First-principles data

trigonal hafnium tantalum selenide (Hf4TaSe10) in P-3m1, No. 164 by MGGAC => average DOS within approximately ±0.4 eV of the Fermi level 0.194 states/eV per atom
CaRuIrP2 in P3221 by r²SCAN => ruthenium 4d occupation number per atom 7.5, occupied Ru 4d band center relative to the Fermi level -2.68 eV, iridium 5d occupation number per atom 8.1, occupied Ir 5d band center relative to the Fermi level -3.74 eV, phosphorus 3p occupation number per atom 3.7, occupied P 3p band center relative to the Fermi level -4.70 eV
orthorhombic Nb6CrRu5 intermetallic in Cmmm, No. 65 by r²SCAN => average interband ε₂ between 800 and 2500 nm 51
trigonal Ba6N3H2Cl in P-3m1, No. 164 by r²SCAN+rVV10 => ⟨V_Bader⟩(Ba) 28.3 Å^3, ⟨V_Bader⟩(N) 20.5 Å^3, ⟨V_Bader⟩(H) 16.7 Å^3, ⟨V_Bader⟩(Cl) 32.5 Å^3
tetragonal MgAg5Ga2 intermetallic in I4/mmm, No. 139 by r²SCAN => density of states at the Fermi level 0.30 per eV per atom
Pt2AuAg3 in P-3m1, (0001) surface, 7.1 Å film by r²SCAN+D3(BJ) => γ_surf 1.47 J m⁻²
monoclinic MgH4C4O6 in C2/c, No. 15, (110) slab, terminated by H over O, from the bulk band edges by r²SCAN => conduction band minimum below the vacuum level 2.60 eV
wurtzite beryllium oxide in P63mc, No. 186, applied [0001]–[1-100] shear of +3.6% by GGA-PBEsol => calculated direct gap E_g,dir 7.365 eV [measured: unstrained BeO (wurtzite, P63mc): band gap 10.6 eV]
tetragonal Ba2AgAu4Zn3 intermetallic in P-4m2, No. 115 by r²SCAN => ⟨q_Bader⟩(Ba) 1.35 e, ⟨q_Bader⟩(Ag) -0.14 e, ⟨q_Bader⟩(Au) -0.87 e, ⟨q_Bader⟩(Zn) 0.30 e
triclinic silver manganese chloride (Ag4MnCl7) in P1, No. 1 by r²SCAN+U => Ag 4d PDOS at E_F (states/eV/Ag atom) 0.62, Mn 3d PDOS at E_F (states/eV/Mn atom) 0.23, Cl 3p PDOS at E_F (states/eV/Cl atom) 0.46
orthorhombic tantalum tungsten germanide (Ta6W5Ge) in Immm, No. 71 by r²SCAN => CIE 1976 lightness 80, a* 2, b* 3, C* value in CIELAB color space 3
triclinic C17H10N2O4 in P-1, No. 2 by r²SCAN+rVV10 shifted to the HSE06 gap => real part of the refractive index at 589 nm with the electric field 17° off the b axis 1.75, refractive index for 589 nm light polarised at an angle of 17° to the a-axis 1.79, n (λ = 589 nm, E at 27° to c) 2.05